Simulation summary

When HfFe2Pd8 (C2/m) is calculated with r2SCAN, the site-resolved magnetic moment (Hf) is -0.10 μ_B and the site-resolved magnetic moment (Fe) is 3.45 μ_B.
We ran r2SCAN+U+rVV10 on TlMgTiBr6 (Cc) and found that its site-resolved magnetic moment (Ti) is 0.89 μ_B.
When Fe2AlB2 (Cmmm) is calculated with r2SCAN, the site-resolved magnetic moment (Fe) is 1.56 μ_B. When it is measured, the ordered moment is 1.19 μB (powder, for Fe, 2 K, saturation magnetization per Fe atom).
When Na2UO3 (C2/m) is calculated with r2SCAN+U, the site-resolved magnetic moment (U) is 1.68 μ_B.
We ran r2SCAN+U on Mn2P3O10 (P21/m) and found that its site-resolved magnetic moment (Mn) is 3.81 μ_B.
When CoFeRhO4 (P4122) is calculated with r2SCAN+U, the site-resolved magnetic moment (Co) is -2.45 μ_B and the site-resolved magnetic moment (Fe) is 3.98 μ_B.
When La5Sn3Br (P63/mcm) is calculated with r2SCAN, the site-resolved magnetic moment (Sn) is -0.07 μ_B.
We ran r2SCAN on Mn7Fe (Fm-3m) and found that its site-resolved magnetic moment (Fe) is 2.41 μ_B.
We ran r2SCAN+rVV10 on K2MnSe3 (C2/c) and found that its site-resolved magnetic moment (Mn) is 3.22 μ_B.
When rock-salt EuSe (Fm-3m) is calculated with r2SCAN+rVV10, the site-resolved magnetic moment (Eu) is 6.83 μ_B and the site-resolved magnetic moment (Se) is -0.07 μ_B. Experimentally, it has an ordered moment of 6.96 μB (NaCl type, for Eu, extrapolated to 0 K).
When CaMnTi(PO4)3 (Cc) is calculated with r2SCAN+U, the site-resolved magnetic moment (Mn) is 3.29 μ_B.
When MnPd7Bi2As2 (I4/mmm) is calculated with r2SCAN, the site-resolved magnetic moment (Mn) is 4.22 μ_B.